Simulation summary

Task: estimate the r²SCAN+U result for Ni1 O6 Sr3 Zn1 in R3̄c, no. 167.
Answer: gap slope with pressure 5.2 meV/GPa, calculated gap slope with log volume -0.67 eV, calculated least direct gap slope with log volume -1.02 eV and hydrostatic bulk modulus 128 GPa

Q: What does DFT (r2SCAN) give for Ag2 Fe1 Ge1 S4 in I4̄2m, no. 121?
A: The gap slope with pressure is -11.9 meV/GPa, the calculated gap slope with log volume is 0.78 eV, the calculated least direct gap slope with log volume is -0.33 eV, the log moment slope with log volume is 0.14 and the hydrostatic bulk modulus is 65.2 GPa.

Task: estimate the DFT (r2SCAN) result for alpha-Rh₂O₃.
Answer: gap slope with pressure 6.3 meV/GPa, calculated gap slope with log volume -1.59 eV, calculated least direct gap slope with log volume -1.60 eV and hydrostatic bulk modulus 250 GPa

Task: estimate the r²SCAN+rVV10 result for Na1 Se2 in I4̄2d, no. 122.
Answer: gap slope with pressure -21.9 meV/GPa, calculated gap slope with log volume 0.50 eV, calculated least direct gap slope with log volume 0.43 eV and hydrostatic bulk modulus 23.0 GPa

Task: estimate the DFT (r2SCAN) result for BaAl4S7 in Pmn21.
Answer: gap slope with pressure -102 meV/GPa, calculated gap slope with log volume 3.60 eV, calculated least direct gap slope with log volume 2.64 eV and hydrostatic bulk modulus 35.2 GPa

Q: What does DFT (r2SCAN) give for Bi2 In1 Mg1 O6 in R3, no. 146?
A: The gap slope with pressure is -22.4 meV/GPa, the calculated gap slope with log volume is 2.56 eV, the calculated least direct gap slope with log volume is -0.55 eV, the log moment slope with log volume is 0.15 and the hydrostatic bulk modulus is 114 GPa.

Q: What does r²SCAN+U give for CaLaTi2O6 in Pc?
A: The gap slope with pressure is -23.6 meV/GPa, the calculated gap slope with log volume is 4.25 eV, the calculated least direct gap slope with log volume is 2.16 eV, the log moment slope with log volume is 0.06 and the hydrostatic bulk modulus is 180 GPa.

Task: estimate the r²SCAN+U result for Sr4Fe3MoO12 in Im-3m.
Answer: gap slope with pressure -13.7 meV/GPa, calculated gap slope with log volume 2.24 eV, log moment slope with log volume 0.09 and hydrostatic bulk modulus 164 GPa

Task: estimate the r²SCAN+U result for CuCr(PO4)2 in P21/m.
Answer: gap slope with pressure 0.5 meV/GPa, calculated gap slope with log volume -0.04 eV, calculated least direct gap slope with log volume -0.13 eV, log moment slope with log volume -0.22 and hydrostatic bulk modulus 78.3 GPa

Q: What does r²SCAN+rVV10 give for SrCaMnTe3 in Cmcm?
A: The gap slope with pressure is -73.5 meV/GPa, the calculated gap slope with log volume is 2.22 eV, the calculated least direct gap slope with log volume is 2.30 eV, the log moment slope with log volume is 0.07 and the hydrostatic bulk modulus is 30.2 GPa.

Task: estimate the DFT (r2SCAN) result for In2 S3 in R3̄, no. 148.
Answer: gap slope with pressure 111 meV/GPa, calculated gap slope with log volume -6.70 eV, calculated least direct gap slope with log volume -6.75 eV and hydrostatic bulk modulus 60.1 GPa
Experiment gives In2 S3 (I41/amd) a bulk modulus of 63 GPa (powder, high-pressure X-ray diffraction). Experiment gives In2 S3 (spinel, Fd-3m) a pressure slope of the gap of 76 meV/GPa (298 K, indirect gap, optical absorption).

Q: What does r²SCAN+rVV10 give for C₁₆H₁₇ClO₂Sn in Cc, no. 9?
A: The gap slope with pressure is -96.2 meV/GPa, the calculated gap slope with log volume is 1.04 eV, the calculated least direct gap slope with log volume is 1.06 eV and the hydrostatic bulk modulus is 10.8 GPa.